DFT results

Calculations on Ag2SnGeS4 (Pmn21) with r²SCAN yield a lattice vibrational entropy at 50 K of 58.4 J/(mol K), a lattice vibrational entropy at 100 K of 128.8 J/(mol K), a lattice vibrational entropy at 200 K of 232.8 J/(mol K), a lattice vibrational entropy at 298 K of 304.0 J/(mol K), a lattice vibrational entropy at 600 K of 438.4 J/(mol K) and a lattice vibrational entropy at 1000 K of 539.2 J/(mol K). Calculations on InMg5 (Cm, No. 8) with r²SCAN yield an energy above the convex hull of 25 meV atom⁻¹, a crystal binding energy relative to isolated atoms of 1.87 eV atom⁻¹, a density of states at the Fermi level of 0.36 per eV per atom, an unenhanced Sommerfeld coefficient γ of 5.16 mJ/(mol K²) and a mass density of 2.89 g/cm3. Calculations on TiNb3 (Fm-3m) with PBEsol yield a lowest ω_opt(Γ) (< 0 if imaginary) of 119.7 cm-1, a coefficient of linear expansion at 300 K averaged over the three principal axes of 8.632 ppm/°C, a thermodynamic Grüneisen parameter γth at 300 K of 1.745, a constant-pressure heat capacity (Cp) at 300 K of 101.64 J/(mol K) and a S(298.15 K) of 149.12 J/(mol K). With r2SCAN+U, we obtain for FeNa4O3 (Cc, No. 9) a lattice vibrational entropy at 50 K of 13.6 J/(mol K), a lattice vibrational entropy at 100 K of 53.6 J/(mol K), a lattice vibrational entropy at 200 K of 136.0 J/(mol K), a lattice vibrational entropy at 298 K of 200.0 J/(mol K), a lattice vibrational entropy at 600 K of 328.0 J/(mol K) and a lattice vibrational entropy at 1000 K of 427.2 J/(mol K). Calculations on monoclinic Y2O3 (C2/m) with r2SCAN, harmonic yield an ω_upper/ω_lower of the lowest phonon gap (r2SCAN, 1 if none) of 1, a zero-point vibrational energy (ZPVE) from the r2SCAN meta-GGA of 58.5 meV atom⁻¹ and a vib. entropy (298 K, r2SCAN) of 104.0 J/(mol K). In experiments on Y2O3 (cubic, Ia-3), the standard entropy is 99 J/(mol K) (298 K). With r²SCAN, we obtain for RhSn2 (Fm-3m, No. 225) a lowest ω_opt(Γ) (< 0 if imaginary) of 140.9 cm-1, a coefficient of linear expansion at 300 K averaged over the three principal axes of 11.29 ppm/°C, a thermodynamic Grüneisen parameter γth at 300 K of 2.034, a constant-pressure heat capacity (Cp) at 300 K of 74.64 J/(mol K) and a S(298.15 K) of 118.11 J/(mol K). With PBEsol+DMFT, we obtain for B3Ru2 (P6_3/mmc, No. 194) an electronic specific heat coefficient Cel/T of 2.530 mJ/(mol K²). Calculations on La2Pd4SnP3 (P-4m2) with r²SCAN yield an energy above the convex hull of 111 meV atom⁻¹, a crystal binding energy relative to isolated atoms of 4.75 eV atom⁻¹, a density of states at the Fermi level of 0.40 per eV per atom, an unenhanced Sommerfeld coefficient γ of 9.4 mJ/(mol K²), a mass density of 7.95 g/cm3 and a formation enthalpy with spin-orbit coupling of -0.982 eV atom⁻¹. With r²SCAN, we obtain for MgSr (Pm-3m, No. 221) an energy above the convex hull of 37 meV atom⁻¹, a crystal binding energy relative to isolated atoms of 1.80 eV atom⁻¹, a density of states at the Fermi level of 0.89 per eV per atom, an unenhanced Sommerfeld coefficient γ of 4.18 mJ/(mol K²) and a mass density of 2.51 g/cm3. With PBEsol+DMFT, we obtain for the (11-20) surface plane of AlCoRh2 (P3m1, No. 156) (6.7 Å thick film) an electronic specific heat coefficient Cel/T of 36.892 mJ/(mol K²). With r2SCAN+rVV10, we obtain for Cu2LaO4S2Sb2 (I4/mmm, No. 139) an energy above the convex hull of 68 meV atom⁻¹, a crystal binding energy relative to isolated atoms of 4.76 eV atom⁻¹, a density of states at the Fermi level of 0.26 per eV per atom, an unenhanced Sommerfeld coefficient γ of 6.8 mJ/(mol K²), a mass density of 6.11 g/cm3 and a formation enthalpy with spin-orbit coupling of -1.511 eV atom⁻¹. Calculations on IrZnIn (Pmmm) with r²SCAN yield an energy above the convex hull of 9 meV atom⁻¹, a crystal binding energy relative to isolated atoms of 3.95 eV atom⁻¹, a density of states at the Fermi level of 0.27 per eV per atom, an unenhanced Sommerfeld coefficient γ of 1.92 mJ/(mol K²), a mass density of 10.86 g/cm3 and a formation enthalpy with spin-orbit coupling of -0.267 eV atom⁻¹. Calculations on Ca6SnO8 (Fm-3m) with r²SCAN yield a lattice vibrational entropy at 50 K of 10 J/(mol K), a lattice vibrational entropy at 100 K of 56 J/(mol K), a lattice vibrational entropy at 200 K of 182 J/(mol K), a lattice vibrational entropy at 298 K of 292 J/(mol K), a lattice vibrational entropy at 600 K of 528 J/(mol K) and a lattice vibrational entropy at 1000 K of 712 J/(mol K). With r²SCAN, we obtain for Mg (R-3m) an energy above the convex hull of 6 meV atom⁻¹, a crystal binding energy relative to isolated atoms of 1.71 eV atom⁻¹, a density of states at the Fermi level of 0.35 per eV per atom, an unenhanced Sommerfeld coefficient γ of 0.83 mJ/(mol K²) and a mass density of 1.78 g/cm3. In experiments on Mg (P63/mmc), the cohesive energy is 1.53 eV per atom and the Sommerfeld coefficient is 1.3 mJ/(mol K²) (from the heat capacity). In experiments on Mg (phase not stated), the density is 1.74 g/cm³ (hexagonal). Calculations on HfLa2Se5 (Pnma, No. 62) with r²SCAN yield a constant-volume heat capacity (Cv, 50 K) of 80.0 J/(mol K), a constant-volume heat capacity (Cv, 100 K) of 149.6 J/(mol K), a constant-volume heat capacity (Cv, 200 K) of 184.8 J/(mol K), a constant-volume heat capacity (Cv, 298 K) of 192.8 J/(mol K), a constant-volume heat capacity (Cv, 600 K) of 197.6 J/(mol K) and a constant-volume heat capacity (Cv, 1000 K) of 199.2 J/(mol K). Calculations on Al2V5W (P-4m2, No. 115) with r²SCAN yield an energy above the convex hull of 84 meV atom⁻¹, a crystal binding energy relative to isolated atoms of 4.98 eV atom⁻¹, a density of states at the Fermi level of 1.10 per eV per atom, an unenhanced Sommerfeld coefficient γ of 20.80 mJ/(mol K²), a mass density of 7.29 g/cm3 and a formation enthalpy with spin-orbit coupling of -0.164 eV atom⁻¹.